DFT results

With DFT-r2SCAN, we obtain for Li2(UO2)3(P2O7)2 (#2) a bulk over shear modulus of 1.73, a longitudinal sound speed of 4.25 km/s, a transverse sound speed of 2.43 km/s, a mean sound speed of 2.70 km/s, a Debye temperature of 332 K and a minimum lattice thermal conductivity of 0.86 W/(m K).
With DFT-r2SCAN, we obtain for Ba2BiNbO6 (#148) a quadrupole coupling size (Bi) of 6.34 MHz, a highest NQR line (Bi) of 1.06 MHz, a field gradient Vzz (Nb) of 0.74 ×10²¹ V/m², a field gradient's asymmetry (Nb) of 0.00, a quadrupole coupling size (Nb) of 5.76 MHz and a highest NQR line (Nb) of 0.961 MHz.
With DFT-r2SCAN, we obtain for Au6Zn5Ga (Cmmm) a mean Bader basin volume (Au) of 20.0 Å³, a mean Bader basin volume (Zn) of 11.3 Å³ and a mean Bader basin volume (Ga) of 12.5 Å³.
With r²SCAN+rVV10 and r²SCAN, we obtain for CdZnSe2 (P-4m2) a largest longitudinal e of 0.18 C/m², a largest longitudinal d of 3.1 pC/N, a largest shear d of 6.1 pC/N, a size of hydrostatic d of 0.0 pC/N, a largest longitudinal g of 35.8 mV m/N and a largest thickness coupling k2 of 0.4 %.
Calculations on Y4C3 (#220) with HSE06 with spin–orbit coupling yield a undoped carriers of each sign (600 K) of 7.2e+14 per cm³ and a undoped carriers of each sign (900 K) of 6.3e+16 per cm³.
Calculations on melt-quenched amorphous silicon-antimony-selenium (15 at.% Si, 30 at.% Sb and 55 at.% Se) with r²SCAN+rVV10 (remark: a learned potential made the glass) yield a density of 4.50 g/cm³.
Calculations on a (100) slab of PdFeOTe (#129) (5.8 Å thick) with DFT-PBEsol yield a mean distance to the nearest neighbour of 2.276 Å, a distance between the film's outermost nuclei of 3.841 Å and a shortest distance between two atoms of 1.916 Å.
With optB88-vdW, we obtain for stannite Cu2MnSnSe4 (I-42m) (+2% biaxial strain in the (001) plane) a density of states within about 0.2 eV of the Fermi level of 0.139 states/eV per atom, a spin polarisation near the Fermi level of 16.76 % and a largest spin moment on one atom of 4.130 μB.
With DFT-HSE06, we obtain for Cd5Se3Te2 (#160) (uniaxially strained by -1.5% along [0001]) a volume of 31 Å³/atom.
With r²SCAN+rVV10, we obtain for orthorhombic W2C(010) on top of wurtzite-derived Zn2PN3(100) (remark: this method failed a lab check: work of separation) a work of separation of 3.20 J/m².
Calculations on InN (indium nitride) (#160) with DFT-r2SCAN yield a volume of 16 Å³/atom. In experiments on InN (P63mc), the volume is 15.39 Å³/atom (diffraction).
Calculations on hole transport in La3Si6N11 (#100) with r²SCAN with spin–orbit coupling yield a Seebeck coefficient at 300 K (doping 1e+18 per cm³) of 550 μV/K, a Seebeck coefficient at 300 K (doping 1e+19 per cm³) of 353 μV/K, a Seebeck coefficient at 300 K (doping 1e+20 per cm³) of 168 μV/K and a Seebeck coefficient at 300 K (doping 1e+21 per cm³) of 43 μV/K.